DFT results

When 8H-ZnS (space group P63mc, no. 186) (temperature: 300 K) is calculated with r²SCAN, the lattice thermal conductivity within one 100 nm grain (a) is 10 W/(m K), the lattice thermal conductivity within one 100 nm grain (b) is 10 W/(m K) and the lattice thermal conductivity within one 100 nm grain (c) is 6.7 W/(m K).

We ran r2SCAN+rVV10 on Pm-3m LuPd(100) on P42/mnm TiO2(100) and found that its shortest distance across is 2.08 Å and its interface dipole is -1.74 eV.

We ran r²SCAN on cubic ZrRhPdIn (space group F-43m, no. 216) and found that its unscreened plasma energy of free electrons is 4.31 eV, its lowest plasmon is 12.93 eV, its sunlight absorbed by an opaque piece is 47 %, its daylight through a 10 nm film is 30 % and its mean interband ε2 from 800 to 2500 nm is 30.

When a dilute Cu solute in La5Ir2 (space group C2/c) is calculated with r²SCAN (remark: it replaces Ir; with a chemical potential of -2.08 eV for the replaced atom), the heat of solution from its element is -0.28 eV.

We ran r²SCAN on Li16Nb2ON8 (space group R-3) and found that its energy above hull is 0.0 meV/atom, its cohesive energy is 3.96 eV/atom and its density is 2.74 g/cm³.

When antiperovskite Sr3SbN (gap: G0W0, wavelength: 193, thickness: 500) is calculated with G0W0@r2SCAN, the theoretical band gap by G0W0 to which the spectrum is moved is 1.17 eV. Measurements on Sr3SbN (Pm-3m) find a band gap of 1.15 eV (powder, diffuse reflectance).

We ran r²SCAN on ThCr2Si2-type PrCo2Si2 and found that its electrons per atom (filled shells, Pr 5d) is 2.4, its band centre from the Fermi level (filled shells, Pr 5d) is -2.79 eV, its electrons per atom (filled shells, Co 3d) is 8.0, its band centre from the Fermi level (filled shells, Co 3d) is -2.04 eV, its electrons per atom (filled shells, Si 3p) is 2.9 and its band centre from the Fermi level (filled shells, Si 3p) is -3.33 eV.

When monoclinic Na2Ca3Si3O10 (space group C2/c, no. 15) is calculated with r²SCAN, the formation energy is -3.07 eV per atom.

We ran r2SCAN+rVV10 on hexagonal AlTe (space group P63/mmc, no. 194) and found that its rms displacement along one axis at 0 K (Al) is 0.057 Å and its rms displacement along one axis at 0 K (Te) is 0.042 Å.

We ran r²SCAN on tetragonal Y2MgCoC (space group P4/mmm, no. 123) and found that its plasma frequency is 2.67 eV, its rms Fermi velocity is 3.13 ×10⁵ m/s, its resistivity times mean free path is 23.3 ×10⁻¹⁶ Ω m², its lowest plasma frequency is 2.48 eV, its highest plasma frequency is 2.77 eV and its resistivity times mean free path along best axis is 21.7 ×10⁻¹⁶ Ω m².

When triclinic ScSeS (space group P-1, no. 2) is calculated with HSE06, the lattice thermal conductivity along a at 300 K by the Boltzmann equation in HSE06 is 2.95 W/(m K), the lattice thermal conductivity along b at 300 K by the Boltzmann equation in HSE06 is 2.98 W/(m K), the lattice thermal conductivity along c at 300 K by the Boltzmann equation in HSE06 is 2.44 W/(m K), the free path beyond which half of the heat is carried at 300 K by the Boltzmann equation in HSE06 is 12.0 nm, the mean lattice thermal conductivity with one isotope of each element at 300 K by the Boltzmann equation in HSE06 is 2.72 W/(m K) and the share of the heat-carrying phonons' scattering that is by four-phonon collisions at 300 K by the Boltzmann equation in HSE06 is 7.8 %.

When orthorhombic NbV6Mo (space group Amm2, no. 38) is calculated with r²SCAN, the elastic constant (C11) is 238 GPa, the elastic constant (C12) is 147 GPa, the elastic constant (C13) is 115 GPa, the elastic constant (C22) is 221 GPa, the elastic constant (C23) is 89.1 GPa and the elastic constant (C33) is 254 GPa.

When monoclinic Li3Y2PuSe6 (space group C2/m, no. 12) is calculated with r²SCAN, the energy above hull is 0.0 meV/atom, the cohesive energy is 4.51 eV/atom, the density is 5.37 g/cm³ and the formation energy with spin-orbit coupling is -1.885 eV/atom.

We ran r²SCAN on tetragonal Ni12SnSb3 (space group P4/mmm, no. 123) and found that its volume is 12.6 Å³ per atom.

We ran r²SCAN on triclinic NaLaRu2O8 (space group P1, no. 1) and found that its electrons per atom (filled shells, La 5d) is 1.1, its band centre from the valence band top (filled shells, La 5d) is -4.15 eV, its electrons per atom (filled shells, La 4f) is 0.2, its band centre from the valence band top (filled shells, La 4f) is -2.94 eV, its electrons per atom (filled shells, Ru 4d) is 5.4 and its band centre from the valence band top (filled shells, Ru 4d) is -5.38 eV.

We ran r²SCAN on the Mössbauer hyperfine parameters of 121Sb in tetragonal La2Pd4CuSb3 (space group P-4m2, no. 115) and found that its mean isomer shift against InSb is 1.86 mm/s.

When tetragonal ScWRu2 (space group P4/mmm, no. 123) is calculated with r²SCAN, the states at the Fermi level per eV per atom of its element (Sc 3d) is 0.12, the states at the Fermi level per eV per atom of its element (W 5d) is 1.16 and the states at the Fermi level per eV per atom of its element (Ru 4d) is 0.72.

We ran r²SCAN on cubic LiTl2AlF6 (space group Fm-3m, no. 225) and found that its electrons per atom (filled shells, F 2p) is 5.7 and its band centre from the valence band top (filled shells, F 2p) is -3.39 eV.

When a Ni2Si contact to Si (110), with segregated Te is calculated with r²SCAN, the interface energy is 1.21 J/m².

We ran r2SCAN + spin-orbit coupling on electron transport in tetragonal AgCuHgGeSe4 (space group I-4, no. 82) (remark: The undoped crystal's own electrons and holes change the coefficient by 10 μV/K or more up to 10¹⁸ per cm³ at 300 K, up to 10¹⁹ at 600 K and up to 10¹⁹ at 900 K, and the second set's often at heavier doping and lower temperature too. Those values hang on the gap, and on giving electrons and holes the same relaxation time. r2SCAN can close a real gap) and found that its highest power factor over relaxation time (with a coefficient of at least 100 microvolt per K, 600 K) is 9.6 ×10¹⁰ W/(m K² s).

When trigonal La2O3 (0001) grown on cubic KZnF3 (100) is calculated with r2SCAN+rVV10, the work of separation is 1.07 J/m², the shortest distance across is 1.91 Å and the interface dipole is -0.39 eV.

We ran r2SCAN+U on monoclinic KNaCoO3 (space group C2/c, no. 15) and found that its energy above hull is 31 meV/atom and its density is 3.51 g/cm³.

We ran Boltzmann equation in r2SCAN on monoclinic Cs2Hg3SiTe6 (space group C2/c, no. 15) (temperature: 300) and found that its mean width of the phonons, as a share of their frequency, in r2SCAN at 300 K is 20.9 %.

When Li2HgSiSe2Te2 (space group Fmm2) is calculated with PBEsol+D3(BJ), the theoretical band gap is 0.69 eV.